r²SCAN predicts that Pd8As2P (C2/m) has a formation energy from the elements of -0.40 eV per atom. HSE06+D3(BJ) gives C₂₂H₁₂S₂ (P2₁, monoclinic) (at 6 GPa) a computed energy gap of 1.58 eV. r²SCAN with spin–orbit coupling predicts that C₁₀H₁₁NO₈Zn (P2₁, monoclinic) has a spin-orbit-induced spin splitting in the valence band of 0.00 meV and a spin splitting of the conduction band of 0.00 meV. r²SCAN+rVV10 predicts that Ce₂SiCl₂ (R3̄m, rhombohedral) has a hole effective mass in the ab plane of 27 m_e. r²SCAN gives TiSi₃ (I4/mmm, tetragonal) a magnetization M of 0.00 μ_B/atom. r²SCAN gives Ba5RhAu (C2/c) a per-atom electron population of the occupied Ba(5p) states of 6.0, a barycentre of the filled part of the Ba 5p band referenced to the Fermi energy of -14.40 eV, a per-atom electron population of the occupied Rh(4d) states of 9.1, a barycentre of the filled part of the Rh 4d band referenced to the Fermi energy of -2.02 eV, a per-atom electron population of the occupied Au(5d) states of 9.8 and a barycentre of the filled part of the Au 5d band referenced to the Fermi energy of -4.59 eV. r²SCAN predicts that Ta2NiIr (I4/mmm) has an absorptive part of the interband relative permittivity at 0.5 eV of 57, an absorptive part of the interband relative permittivity at 0.75 eV of 37, an absorptive part of the interband relative permittivity at 1 eV of 33, an absorptive part of the interband relative permittivity at 1.25 eV of 29, an absorptive part of the interband relative permittivity at 1.5 eV of 32 and an absorptive part of the interband relative permittivity at 2 eV of 33. r²SCAN gives Sr3BiN (Pm-3m) a mass density of 5.66 g/cm³, an energy above the convex hull of competing phases of -167 meV atom⁻¹ and an atomization energy per atom of 3.56 eV per atom. r²SCAN predicts that W₂IrNi (P4/mmm, tetragonal) has an electronic density of states near the Fermi level (within about 0.2 eV) of 0.544 states/eV per atom, a mean carrier speed at the Fermi energy of 4.758 10⁵ m/s, a direction-averaged Drude plasma frequency of 5.836 eV, a Drude plasma frequency for light polarized in the basal plane of 6.408 eV, an intraband plasma frequency ωp (E ∥ c) of 4.477 eV and a (ρλ)_avg over directions of 10.12 10⁻¹⁶ Ω m². GAM gives BeZn3TeS3 (R3m) an εs of 10.8. r²SCAN predicts that RbBa₂Zr₂N₄F (I4/mmm, tetragonal) has a formation energy from the elements of -1.76 eV per atom. r²SCAN predicts that Ba₂Mg₃H₁₀ (C2/m, monoclinic) (at 600 K) has a phonon frequency below which 50% of the heat is carried of 46 cm-1 and a phonon frequency below which 90% of the heat is carried of 295 cm-1. HSE06 predicts that P substituting for S (site 2 of 3) in Cd5S3Te2 (Cm) (1 in 9) has a computed E_LUMO − E_HOMO of 0.000 eV. r²SCAN predicts that Rh₂Pt₅Cu₂ (C2/m, monoclinic) has a DOS at the Fermi level (SOC included) of 1.15 per eV per atom and an atomization energy per atom with SOC of 4.94 eV per atom. optB86b-vdW gives cubic KCoF₃ a spin moment at the Co site of 2.47 μ_B. As measured, KCoF3 (Pm-3m) has an ordered moment of 3.3 μB (perovskite, for Co). r²SCAN predicts that Sc₃Rh₂Ag (P4/mmm, tetragonal) has a formation energy from the elements of -0.80 eV per atom. r²SCAN predicts that Ca2Ni3AgSb4 (P-4m2) has a formation energy from the elements of -0.49 eV per atom. r²SCAN+U gives MnOF (Imma, orthorhombic) a mean onsite force constant of the manganese atoms of 339 N/m, a mean onsite force constant of the oxygen atoms of 242 N/m and a mean onsite force constant of the fluorine atoms of 108 N/m. r²SCAN predicts that SrZnZr₂N₄ (Cmcm, orthorhombic) (at 300 K) has a 50% thermal conductivity accumulation frequency at 100 nm grain size of 111 cm-1 and a 90% thermal conductivity accumulation frequency at 100 nm grain size of 317 cm-1. r²SCAN gives Ru-99 Moessbauer spectrometry of CrRuRh₂ (I4/mmm, tetragonal) a ruthenium isomer shift referenced to metallic ruthenium of -0.01 mm/s, a Ru quadrupole coupling constant of -0.03 mm/s, a zz component of the Ru electric-field-gradient tensor in its principal axis system of -0.44 ×10²¹ V/m² and an asymmetry parameter of the electric field gradient at Ru of 0.00. PBEsol on HSE06 bands with spin–orbit coupling gives wurtzite CdSe (P6₃mc, hexagonal) a μh in the basal plane at room temperature of 40.88 cm2/V·s, a mobility of holes in the c direction at room temperature of 32.95 cm2/V·s, a longitudinal hole mobility μh (along the stress, T = 300 K) of 40.88 cm2/V·s and an average hole mobility perpendicular to the stress at room temperature of 36.91 cm2/V·s. In the lab, it shows a hole mobility of 75 cm²/(V s) (single crystal, 298 K, drift mobility, semi-insulating, vapour-grown, transient EBC time-of-flight) and a hole mobility of 40 cm²/(V s) (300 K, Hall mobility, Hall effect). Meep, on r²SCAN with the gap of HSE06 gives orthorhombic Al₂Mo₃O₁₂ a wire-grid polarizer extinction ratio at 193 nm of 51.7 dB and an optical transmission through the wire-grid polarizer (WGP) at 193 nm of 27 %. PBEsol predicts that Cu3FeS4 (I-42m) has a spin-resolved e-ph coupling parameter λ (minority spin) of 0.19 and a λtr (minority spin) of 0.20. r²SCAN+U predicts that Bi₁₂NiO₂₀ (C2, monoclinic) has a F_vib including zero-point energy at 50 K of 47 meV atom⁻¹, a F_vib including zero-point energy at 100 K of 43 meV atom⁻¹, a F_vib including zero-point energy at 200 K of 25 meV atom⁻¹, a F_vib including zero-point energy at 298 K of -1 meV atom⁻¹, a F_vib including zero-point energy at 600 K of -121 meV atom⁻¹ and a F_vib including zero-point energy at 1000 K of -337 meV atom⁻¹. MACE-MPA-0+D3(BJ) (machine-learned potential) gives TiPtS₂Se₂ (Pm, monoclinic) a formation energy from the elements of -0.78 eV per atom. r²SCAN with spin–orbit coupling gives BaTaO2N (P4/mmm) (remark: The undoped crystal's own electrons and holes change the coefficient by 10 μV/K or more up to 10¹⁹ per cm³ at 900 K, and the second set's often at heavier doping and lower temperature too. Those values hang on the gap, and on giving electrons and holes the same relaxation time. r2SCAN usually makes a gap too narrow. HSE06 gives these bands a gap of 1.43 eV) a σa/τ (undoped, 300 K) of 4e-06 ×10¹⁸ per Ω m s, a σa/τ (undoped, 600 K) of 0.0065 ×10¹⁸ per Ω m s, a σa/τ (undoped, 900 K) of 0.12 ×10¹⁸ per Ω m s, a σc/τ (undoped, 300 K) of 7.4e-06 ×10¹⁸ per Ω m s, a σc/τ (undoped, 600 K) of 0.012 ×10¹⁸ per Ω m s and a σc/τ (undoped, 900 K) of 0.22 ×10¹⁸ per Ω m s. the RPA on formation and cohesion (on r²SCAN's orbitals) predicts that AlTiTaO₆ (P321, trigonal) (remark: from hcp Ti) has a RPA formation energy of -3.19 eV per atom. r²SCAN gives V₅Mo₂Rh (I4/mmm, tetragonal) a per-atom electron population of the occupied V(3d) states of 3.9, a barycentre of the filled part of the V 3d band referenced to the Fermi energy of -1.80 eV, a per-atom electron population of the occupied Mo(4d) states of 5.4, a barycentre of the filled part of the Mo 4d band referenced to the Fermi energy of -2.41 eV, a per-atom electron population of the occupied Rh(4d) states of 8.2 and a barycentre of the filled part of the Rh 4d band referenced to the Fermi energy of -3.83 eV. r²SCAN predicts that Mg₂MnRhAs₂ (Ibam, orthorhombic) has a magnetization M of 0.00 μ_B/atom. r²SCAN with HSE06 band edges predicts that Ta on Al's site in AlTaO4 (Pbcn) (remark: further charges may be stable) has an emission linewidth at room temperature for hole capture by the +1 charge state of 0.72 eV. r²SCAN+U gives Ni₂ZrSnO₆ (R3, rhombohedral) a frequency of the highest phonon mode of 716 cm-1, a highest LO phonon frequency at Γ of 716 cm-1, a ⟨ωph⟩ of 354 cm-1, an equivalent Debye temperature for the first phonon frequency moment of 678 K, a widest gap in the phonon density of states of 63 cm-1 and a phonon zero-point energy EZP of 65.8 meV atom⁻¹. r²SCAN-L gives TiMoN₂ (P312, trigonal) an electronic density of states near the Fermi level (within about 0.4 eV) of 0.354 states/eV per atom.